Calculated properties

As measured, HfNi2 (Fd-3m) has a volume of 13.72 Å³/atom (diffraction). r2SCAN predicts that C15 HfNi$_{2}$ has a V/N of 13.5 Å3/atom. r2SCAN+U gives NiCr$_{3}$O$_{6}$ (space group Pc) a V/N of 9.6 Å3/atom. r2SCAN gives MgMnCu$_{4}$Ga$_{2}$ (space group P4/mmm) a V/N of 13.4 Å3/atom. As measured, ZnTe (F-43m) has a volume of 28.22 Å³/atom (diffraction). PBEsol+D3(BJ) gives zinc telluride a V/N of 26.8 Å3/atom.